## urea phase IV (CH4N2O), at 2 GPa
vdW-DF3-opt2 results
V/N: 7.3 Å³ per atom

## AgIn3As2Se2 in P-4m2
r2SCAN+rVV10 results
mean onsite force constant of the silver atoms: 50 N/m
mean onsite force constant of the indium atoms: 131 N/m
mean onsite force constant of the arsenic atoms: 157 N/m
mean onsite force constant of the selenium atoms: 114 N/m

## strontium bismuth sulfide SrBi2S4 in R-3m
rev-vdW-DF2 results
remark: without LO-TO splitting
maximum zone-center phonon frequency (no LO-TO splitting): 261 cm⁻¹

## calcium platinum germanide CaPt2Ge3 in C2/m
r2SCAN results
⟨V_Bader⟩(Ca): 13.6 Å3
⟨V_Bader⟩(Pt): 23.9 Å3
⟨V_Bader⟩(Ge): 16.9 Å3

## SrPtGeSi in Cmcm
r2SCAN results
C_abs/V of a small sphere in water (400–700 nm): 21 μm²/μm³
C_abs/V of a small sphere in water (700–1350 nm): 8.8 μm²/μm³

## CsHB2P2O9 in P21/c
r2SCAN results
electron band mass: 0.53 m_e

## Al0.5Si0.35La0.15O1.2N0.32 glass
HSE06 results
remark: a learned potential made the glass
computed band gap (tail states included): 4.45 eV

## α-aluminum(III) oxide in R-3c
HSE06 results
V/N: 8.5 Å³ per atom
experiment: volume = 8.47 Å³/atom (diffraction)